HSE run on monoclinic Ba2NpO5 (C2/c, #15) finished: theoretical minimum direct band gap = 4.11 eV
HSE run on Sb3O3(BO3) (P21) finished: theoretical minimum direct band gap = 3.84 eV
HSE run on orthorhombic MgZn2Se3 (Imm2, #44) finished: theoretical minimum direct band gap = 2.82 eV
HSE run on wurtzite beryllium selenide (P6_3mc, #186) finished: theoretical minimum direct band gap = 5.01 eV; vs measured: BeSe (zincblende, F-43m): smallest direct gap 5.5 eV (direct gap at zone centre)
HSE run on rhombohedral YMg2Cr3S8 (R-3m, #166) finished: theoretical minimum direct band gap = 2.73 eV
HSE run on triclinic C15H12ClN3O (P-1, #2) finished: theoretical minimum direct band gap = 3.85 eV, theoretical electronic band gap Eg with SOC included = 3.85 eV
G0W0@r2SCAN run on tetragonal spinel trimanganese tetroxide, lattice parameters and atomic positions from r2SCAN+U finished: theoretical minimum direct band gap = 2.26 eV
r2SCANh run on cubic FeNiSb6 (Pn-3, #201) finished: theoretical minimum direct band gap = 0.25 eV, ρ = 7.55 g/cm³, energy relative to the most stable decomposition products = 31 meV atom⁻¹; vs measured: Fe0.5Ni0.5Sb3 (alloy, skutterudite, Im-3): density 7.47 g/cm³ (298 K, X-ray density); FeNiSb6 (alloy, Im-3): band gap 0.16 eV (approximate)